Computed values

Within PBEsol, cubic BaSnO3 (space group Pm-3m) (at 5 GPa) is found to have a lowest zone-center optical phonon frequency (negative if imaginary) of 135.8 cm⁻¹, an α$_V$/3 (300 K) of 7.856 ppm/°C, a Grüneisen parameter at 300 K of 1.661, a C$_p$ at 300 K of 103.95 J/(mol K) and a third-law entropy at 298.15 K of 120.95 J/(mol K). In experiments on BaSnO3 (cubic, Pm-3m) at ambient pressure, the linear thermal expansion coefficient is 9.3 10⁻⁶/K (ceramic, 300 to 1773 K, about 95% dense, dilatometry).
rhombohedral ErNb3C4 (erbium niobium carbide) (space group R-3m) was studied in r2SCAN, harmonic, where its upper-to-lower edge frequency ratio of the lowest phonon band gap (r2SCAN, 1 if no gap) equals 1.65, its phonon zero-point energy computed with the r2SCAN functional equals 66.3 meV/atom and its lattice vibrational entropy (r2SCAN, T = 298 K) equals 155.2 J/(mol K).
NaCl-type LiH (at 5 GPa) was studied in PBEsol (remark: doubtful), where its α$_V$/3 (300 K) equals 17.24 ppm/°C, its Grüneisen parameter at 300 K equals 0.984, its C$_p$ at 300 K equals 24.40 J/(mol K) and its third-law entropy at 298.15 K equals 15.158 J/(mol K). Measurements on LiH (Fm-3m) at ambient pressure find a linear thermal expansion coefficient of 41.9 10⁻⁶/K (polycrystal, 300 to 533 K, mean, pressed rods, dilatometry), a heat capacity of 29 J/(mol K) (298 K) and a standard entropy of 20 J/(mol K) (298.15 K, evaluated compilation).
Within a learned potential, quasi-harmonic to first order, at constant pressure, on a structure that the potential relaxed and DFT didn't, TaAlPt$_2$O$_8$ (space group Imm2, #44) is found to have a constant-pressure heat capacity at 300 K from a machine-learning potential of 209 J/(mol K).
cubic BP was studied in LDA, where its α$_V$/3 (300 K) equals 2.819 ppm/°C, its Grüneisen parameter at 300 K equals 0.700, its C$_p$ at 300 K equals 29.00 J/(mol K) and its third-law entropy at 298.15 K equals 19.402 J/(mol K). In the lab, it shows a linear thermal expansion coefficient of 3.65 10⁻⁶/K (zincblende), a heat capacity of 30.25 J/(mol K) (zincblende, 298.15 K) and a standard entropy of 6.4 cal/(mol K) (cubic, 298 K).
Sn$_4$YYb (space group Amm2, #38) was studied in r2SCAN, harmonic, at constant volume, where its harmonic vibrational heat capacity at 298 K calculated with r2SCAN equals 146.4 J/(mol K).
Within PBEsol, NbFeAs (space group F-43m) is found to have an α$_V$/3 (300 K) of 6.394 ppm/°C, a Grüneisen parameter at 300 K of 1.606, a C$_p$ at 300 K of 67.86 J/(mol K) and a third-law entropy at 298.15 K of 75.03 J/(mol K).
Li2O (space group Fm-3m) was studied in r2SCAN, harmonic, where its lattice vibrational entropy (r2SCAN, T = 298 K) equals 35.7 J/(mol K), its lowest cell-doubling phonon frequency (r2SCAN, negative if imaginary) equals 247 cm⁻¹, its highest Γ-point phonon frequency without LO-TO splitting (r2SCAN) equals 546 cm⁻¹, its average phonon frequency (r2SCAN) equals 445 cm⁻¹, its phonon zero-point energy computed with the r2SCAN functional equals 82.8 meV/atom and its wavenumber of the largest imaginary mode at the r²SCAN level (written as negative, 0 if absent) equals 0 cm⁻¹. In experiments on it, the standard entropy is 37.6 J/(mol K) (298 K) and the highest zone-centre phonon is 520 cm⁻¹ (antifluorite, powder, Raman spectroscopy).
Within PET-OMAD-S (machine-learned potential), ZnKSb (space group P6$_3$/mmc, #194) is found to have a third-law entropy at 298.15 K of 132.18 J/(mol K).
rock-salt BaS (space group Fm$\bar{3}$m, #225) was studied in PBEsol, where its α$_V$/3 (300 K) equals 12.93 ppm/°C, its Grüneisen parameter at 300 K equals 1.437, its C$_p$ at 300 K equals 48.86 J/(mol K) and its third-law entropy at 298.15 K equals 78.84 J/(mol K). Experiment gives it a linear thermal expansion coefficient of 12 10⁻⁶/K (cubic, 298 to 1273 K), a heat capacity of 49.4 J/(mol K) (298.15 K) and a standard entropy of 78.2 J/(mol K) (cubic, 298 K).
Within PBEsol, harmonic, Pd$_2$CaGe$_2$ (space group I4/mmm, #139) (element: Ge) is found to have a ratio of upper to lower edge frequency of the lowest phonon band gap (PBEsol, 1 if no gap) of 1.04, a harmonic ZPVE at the GGA-PBEsol level of 26.6 meV/atom, a vibrational entropy at 298 K (PBEsol) of 187.5 J/(mol K), an average Ge vibrational frequency (PBEsol) of 168 cm⁻¹, a PBEsol ⟨F⟩ of Ge of 137 N/m and a 1D u$_{rms}$ (Ge, 0 K, PBEsol) of 0.043 Å.
Sn$_3$Li (space group R$\bar{3}$m, #166) was studied in r2SCAN, quasi-harmonic to first order, at constant pressure, with the electrons' part, if any, where its r2SCAN-calculated heat capacity Cp at 300 K equals 96.4 J/(mol K).
Within r2SCAN+rVV10, harmonic, RuRhSb2 (space group P21/m) (element: Sb) is found to have an upper-to-lower edge frequency ratio of the lowest phonon band gap (r2SCAN, 1 if no gap) of 1, a phonon zero-point energy computed with the r2SCAN functional of 29.6 meV/atom, a lattice vibrational entropy (r2SCAN, T = 298 K) of 135.2 J/(mol K), a centroid of the Sb-projected phonon DOS calculated with r2SCAN of 156 cm⁻¹, an average force constant of the Sb atoms from the r2SCAN meta-GGA of 193 N/m and an RMS displacement of Sb along one axis at 0 K (r2SCAN) of 0.032 Å.
Within PBEsol, harmonic, MoV$_3$P$_4$ (space group P$\bar{6}$m2, #187) is found to have a ratio of upper to lower edge frequency of the lowest phonon band gap (PBEsol, 1 if no gap) of 1, a harmonic ZPVE at the GGA-PBEsol level of 57.2 meV/atom and a vibrational entropy at 298 K (PBEsol) of 151.2 J/(mol K).
CdK$_2$Rb$_2$P$_2$ (space group R$\bar{3}$m, #166) (element: K) was studied in r2SCAN+rVV10, harmonic, where its upper-to-lower edge frequency ratio of the lowest phonon band gap (r2SCAN, 1 if no gap) equals 1.12, its phonon zero-point energy computed with the r2SCAN functional equals 21.3 meV/atom, its lattice vibrational entropy (r2SCAN, T = 298 K) equals 315.7 J/(mol K), its centroid of the K-projected phonon DOS calculated with r2SCAN equals 96 cm⁻¹, its average force constant of the K atoms from the r2SCAN meta-GGA equals 24 N/m and its RMS displacement of K along one axis at 0 K (r2SCAN) equals 0.0726 Å.
Be$_2$KP$_2$ (space group I4/mmm, #139) (element: K) was studied in PBEsol, harmonic, at constant volume, where its PBEsol harmonic phonon heat capacity C$_V$ at 298 K equals 102.5 J/(mol K).